CsGeNbS5 (P-1); r2SCAN+rVV10; computed band gap 1.18 eV
rhombohedral CsF6U (R-3); HSE06; computed band gap 4.33 eV
Zr3Pd4In2 (P-3m1), at 6 GPa; HSE06; computed band gap 0.00 eV
monoclinic Cd2O14P4Si (C2/c); r2SCAN; computed band gap 4.98 eV
trigonal SSe7Sn3V (P3m1); r2SCAN+D3(BJ)+SOC; computed band gap 0.00 eV
orthorhombic AuCeRbTe3 (Cmcm); HSE06; computed band gap 0.92 eV
AlP2O6F (C2/c); HSE06; computed band gap 7.76 eV
rhombohedral O3ScV(11-20) surface (R-3), 10.3 Å film; HISS; computed band gap 1.46 eV
trigonal B2Mn4O25S6 (P-3); HSE06; computed band gap 6.60 eV
monoclinic Na5P4SrTa (Cc); HSE06; computed band gap 1.98 eV
triclinic C34H44 (P-1); HSE06; computed band gap 2.08 eV
orthorhombic Rh6ScZr5(010) surface (Cmmm), 13.8 Å film; HSE06; computed band gap 0.00 eV
tetragonal As4BeGeMnSi (I-4); HSE03; computed band gap 0.53 eV
AcCmV2O8 (I-4m2); HSE06; computed band gap 4.33 eV
PdAu2In (I-4m2); HSE06; computed band gap 0.00 eV
rhombohedral BiSbSe2Te (R3m); HSE06; computed band gap 0.73 eV; vs experimental value: BiSbSe2Te (tetradymite solid solution, R-3m): band gap 0.3 eV (77 K, scanning tunneling spectroscopy)
cubic Cl3CsPb (Pm-3m); r2SCAN, corrected for spin-orbit coupling; computed band gap 1.17 eV
monoclinic S2Si (P2_1/c); HSE06; computed band gap 4.13 eV
rhombohedral Au2Cu3(0001) surface (R-3m), 10.7 Å film; HSE12; computed band gap 0.00 eV
hexagonal AgZn3 (P6_3/mmc); r2SCAN; computed band gap 0.00 eV; vs experimental value: Ag0.25Zn0.75 (alloy, P63/mmc): band gap 0 eV (a metal, no gap)
orthorhombic Al5Ir (Pmmm), +0.8% biaxial strain in the (010) plane; HISS; computed band gap 0.00 eV
ScAsS3 (Cmc21); HSE06; computed band gap 1.62 eV
triclinic Ba4NiP12Pt7 (P-1); r2SCAN (remark: doubtful: the gap is so narrow that the bands may be crossed or inverted); computed band gap 0.11 eV
Mo4Ga20Te (I4/m); r2SCAN; computed band gap 0.00 eV
Hf2PS (R3m); r2SCAN; computed band gap 0.00 eV
AgMnTiS4 (Imma), +3% biaxial strain in the (001) plane; PBEsol+DMFT; computed band gap 0.00 eV
cubic InPd3 (Pm-3m), +3.6% biaxial strain in the (110) plane, other dimensions held; SCAN+rVV10; computed band gap 0.00 eV
tetragonal BrCl5Rb2Ti (I4mm), +1.5% uniaxial strain along [110]; r2SCAN; computed band gap 2.08 eV
tetragonal Ag4PdY5 (P4/mmm); r2SCAN; computed band gap 0.00 eV
monoclinic Cl6H2Ir (C2/c); HSE06; computed band gap 1.39 eV
monoclinic PuSbSe4Tl2 (P2/m); HSE06; computed band gap 1.06 eV
monoclinic Ba2LaO11V3 (P2_1/c); HSE06; computed band gap 5.13 eV